| Formula | Symmetry | System | measured | Functional | Remark | Result |
|---|---|---|---|---|---|---|
| AsTe3Y2 | P-4m2, no. 115 | - | - | r²SCAN+rVV10 | - | heat of formation -1.39 eV/atom |
| AlBe2F8K | C2/m, no. 12 | - | - | r2SCAN meta-GGA | - | ρ 2.54 g/cm^3; energy above the convex hull of competing phases 5 meV atom⁻¹; cohesion energy 5.16 eV/atom |
| ScAlN2 | P4/mmm | -1.5% uniaxial strain along [110], other dimensions held | - | DFT-LDA | - | mh* (harmonic average over directions) 0.251 m_0 |
| BiCs5Te | Pm, no. 6 | - | - | DFT (PBE) | - | heat of formation -0.57 eV/atom |
| AgAsSSe | Pc, no. 7 | - | - | HSE06 hybrid DFT | - | computed band-gap energy 0.70 eV |
| GeHfNi | F-43m, no. 216 | - | - | DFT-LDA | without LO-TO splitting | highest optical phonon frequency at Γ 255 cm-1 |
| BaGe | Cmcm, no. 63 | - | - | r2SCAN meta-GGA | - | solar-weighted absorptance of a planar surface 60 %; −ε1/ε2 at 555 nm 0.00; reflectance at 555 nm 40 %; visible light transmittance of a film 10 nm thick 33 %; reflectance contrast between polarisations at 555 nm 18 points; principal plasma energy ratio ħω_p,mid/ħω_p,max 0.69 |
| Cr2Ni2S5 | C2/m, no. 12 | - | - | r2SCAN meta-GGA | - | net spin moment 0.00 μB per atom |
| Sb2Se2Te | R3m, no. 160 | - | - | HSE06 with spin-orbit coupling | - | single-axis share of the spin texture at the conduction band minimum in HSE06 50 %; conduction-band-edge spin splitting calculated with HSE06 344 meV; Eg (HSE06+SOC) 0.08 eV; HSE06 VB-edge uniaxial spin fraction 50 %; HSE06 spin splitting at the valence band maximum 165 meV; CBM Rashba splitting coefficient calculated with HSE06 4.39 eV Å |
| AsB2Sb | R3m, no. 160 | +1.5% (11-20) biaxial strain | - | PET-MAD-S 1.6 (machine-learned potential) | - | mean atomic volume 16.3 Å3/atom |
| CuNa4NiS4 | I222, no. 23 | - | - | r2SCAN meta-GGA | - | ρ 2.87 g/cm^3; energy above the convex hull of competing phases 24 meV atom⁻¹; cohesion energy 3.39 eV/atom |
| orthorhombic CaMoO3 | - | - | - | DFT (PBEsol) | - | net spin moment 0.00 μB per atom |
| BeCdSSe | P3m1, no. 156 | -0.75% (0001) biaxial strain | - | GLLB-SC | - | electron effective mass m* 0.20 m_0 |
| CsF13Sb4 | C2, no. 5 | - | - | at 0 K, r²SCAN | - | maximum clamped Pockels coefficient r^S 6.83 pm/V; clamped (n³r)_max 27.1 pm/V; largest clamped electro-optic figure of merit n³r/ε with ε along the field 2.25 pm/V |
| Cl3Y | Pm-3m, no. 221 | - | Cl3Y (C2/m): volume 31.05 Å³/atom (diffraction) | r2SCAN meta-GGA | - | mean atomic volume 36.4 Å3/atom |
| fluorite-type GeO2 | - | - | GeO2 (P42/mnm): volume 9.21 Å³/atom (diffraction) | DFT-LDA | - | mean atomic volume 8.8 Å3/atom |
| B4Mo4Rh3 | Fmmm, no. 69 | - | - | DFT (PBE) | - | heat of formation -0.08 eV/atom |
| AsBiK2Sn2 | Pmc2_1, no. 26 | - | - | r²SCAN with spin-orbit coupling | - | VB-edge spin splitting Δv from r2SCAN 150 meV; proportion of spin along one axis at the top of the valence band (r2SCAN meta-GGA) 100 %; overall single-axis fraction of the VBM spin texture (r2SCAN) 76 %; r²SCAN spin-splitting energy ΔE at the CBM 85 meV |
| BeHf | Cmmm, no. 65 | - | - | DFT (PBE) | doubtful: it includes the strain energy of another functional's geometry | enthalpy of mixing ΔH_mix with respect to pure P63/mmc beryllium and P63/mmc hafnium -83.85 meV atom⁻¹ |
| BGaO4Sr | Pccn, no. 56 | - | - | r2SCAN meta-GGA | - | ρ 3.88 g/cm^3; energy above the convex hull of competing phases -4 meV atom⁻¹; cohesion energy 5.87 eV/atom |
| ordered Mg0.5Cd0.5Te | P-4m2, no. 115 | - | - | DFT (PBEsol) | - | mean atomic volume 33.6 Å3/atom |
| vulcanite (CuTe) | Pmmn | sheet, 1 layer | - | PBE+D3(BJ) | - | cleaving energy 0.55 J/m^2 |
| BeO4Y2 | Pnma, no. 62 | temperature: 300 | - | Boltzmann equation in r²SCAN | - | average lattice thermal conductivity at 300 K (r2SCAN) 3.6 W/m·K; 300 K lattice thermal conductivity (LTC) in the lowest-κ direction from r2SCAN Boltzmann transport calculations 2.92 W/m·K; max-to-min anisotropy ratio of the phonon thermal conductivity at 300 K from r²SCAN BTE calculations 1.62; mean fractional phonon linewidth at T = 300 K from r²SCAN Boltzmann transport calculations 4.9 %; fraction of the phonon thermal conductivity carried by interband tunneling at 300 K (r2SCAN BTE) 15 % |
| SrFI | P4/nmm | - | - | GLLB-SC | - | computed direct band gap 7.230 eV |